MgO (magnesium oxide), +1.6% uniaxial strain along [001], other dimensions held by PBEsol => directionally averaged hole effective mass (harmonic mean) 0.835 mₑ, E(ε) − E(0) 1.896 meV/atom, applied uniaxial stress (σ > 0 for tension) 4.336 GPa
CaC2-type barium peroxide, at 10 GPa by r2SCAN => directionally averaged hole effective mass (harmonic mean) 2.909 mₑ
Zn₆SeTe₅ in P3m1, trigonal, +2% uniaxial strain along [1-100] by r2SCAN => directionally averaged hole effective mass (harmonic mean) 0.288 mₑ
SnSSe in Pm, monoclinic, 2D sheet, 2 layers by PBE+D3 => directionally averaged hole effective mass (harmonic mean) 0.343 mₑ
ScGaO3 in C2/m by PBEsol (remark: doubtful) => directionally averaged hole effective mass (harmonic mean) 1.354 mₑ
Al₃P₂As in P3m1, trigonal by PBE => directionally averaged hole effective mass (harmonic mean) 0.308 mₑ, Voigt–Reuss–Hill shear modulus 44.31 GPa, modulus of elasticity (Hill average) 111.6 GPa, second-order elastic constant C11 144.4 GPa, second-order elastic constant C12 48.02 GPa
RbSrLaTeO₆ in F4̄3m, cubic, at 1.5 GPa by PBE (remark: doubtful) => directionally averaged hole effective mass (harmonic mean) 1.957 mₑ
nitratine (sodium nitrate) by GLLB-SC (remark: doubtful) => directionally averaged hole effective mass (harmonic mean) 9.326 mₑ
ScCu2InO4 in C2/m, +1% biaxial strain in the (010) plane by PBEsol (remark: doubtful) => directionally averaged hole effective mass (harmonic mean) 4.255 mₑ
Rb₂PtC₂ in P3̄m1, trigonal by PBEsol (remark: doubtful) => directionally averaged hole effective mass (harmonic mean) 0.394 mₑ
antiperovskite potassium auride oxide, -1% biaxial strain in the (001) plane by mBJ (remark: doubtful) => directionally averaged hole effective mass (harmonic mean) 2.165 mₑ
GeC (germanium carbide) in R3̄m, rhombohedral, +2% uniaxial strain along [1-100] by LDA => directionally averaged hole effective mass (harmonic mean) 0.308 mₑ
K₂Sb₂Al₂O₇ in P3̄m1, trigonal by PBEsol => directionally averaged hole effective mass (harmonic mean) 2.949 mₑ
Ga₃Al₃AsP₂Sb₃ in P31m, trigonal by PBE+D3(BJ) => directionally averaged hole effective mass (harmonic mean) 0.164 mₑ, mixing energy relative to GaAlAsSb and GaAlPSb in the P3m1 structure -1.492 meV/atom, Voigt–Reuss–Hill shear modulus 36.79 GPa, modulus of elasticity (Hill average) 92.60 GPa, maximum zone-centre phonon frequency ω_max of the modelled cell 384.8 cm-1, VRH Poisson's ratio 0.259
InP (indium phosphide), -1% biaxial strain in the (111) plane by r2SCAN => directionally averaged hole effective mass (harmonic mean) 0.173 mₑ, E(ε) − E(0) 2.764 meV/atom, mean in-plane stress σ_∥ (positive = tensile) -1.514 GPa [experiment: unstrained InP (F-43m): hole mass 0.42 m_e (density-of-states)]
Ca₂NiWO₆ in I4/m, tetragonal by mBJ (remark: doubtful) => directionally averaged hole effective mass (harmonic mean) 0.796 mₑ
tetragonal GeS2 in I-42d by PBE (remark: doubtful) => directionally averaged hole effective mass (harmonic mean) 1.344 mₑ
Cu₂O (cuprous oxide) in Pn3̄m, cubic, -1.5% biaxial strain in the (001) plane by LDA (VWN) => directionally averaged hole effective mass (harmonic mean) 0.364 mₑ [experiment: unstrained Cu2O (cuprite, Pn-3m): hole mass 0.58 m_e]
YAl₃InN₅ in Imm2, orthorhombic by SCAN => directionally averaged hole effective mass (harmonic mean) 0.486 mₑ
GaScIn2N4 in R-3m by PBEsol (remark: doubtful) => directionally averaged hole effective mass (harmonic mean) 0.443 mₑ
CdHgZnTe₃ in Cm, monoclinic by GLLB-SC => directionally averaged hole effective mass (harmonic mean) 0.113 mₑ
cubic barium fluoride in Fm3̄m, cubic, -1.5% uniaxial strain along [110] by LDA (remark: doubtful) => directionally averaged hole effective mass (harmonic mean) 3.209 mₑ
YScIn2N4 in Pmm2 by PBE (remark: doubtful) => directionally averaged hole effective mass (harmonic mean) 0.698 mₑ
ZnSiN₂ (zinc silicon nitride) in R3̄m, rhombohedral, -1.6% biaxial strain in the (0001) plane by PBE => directionally averaged hole effective mass (harmonic mean) 0.669 mₑ, E(ε) − E(0) 8.957 meV/atom, mean in-plane stress σ_∥ (positive = tensile) -10.29 GPa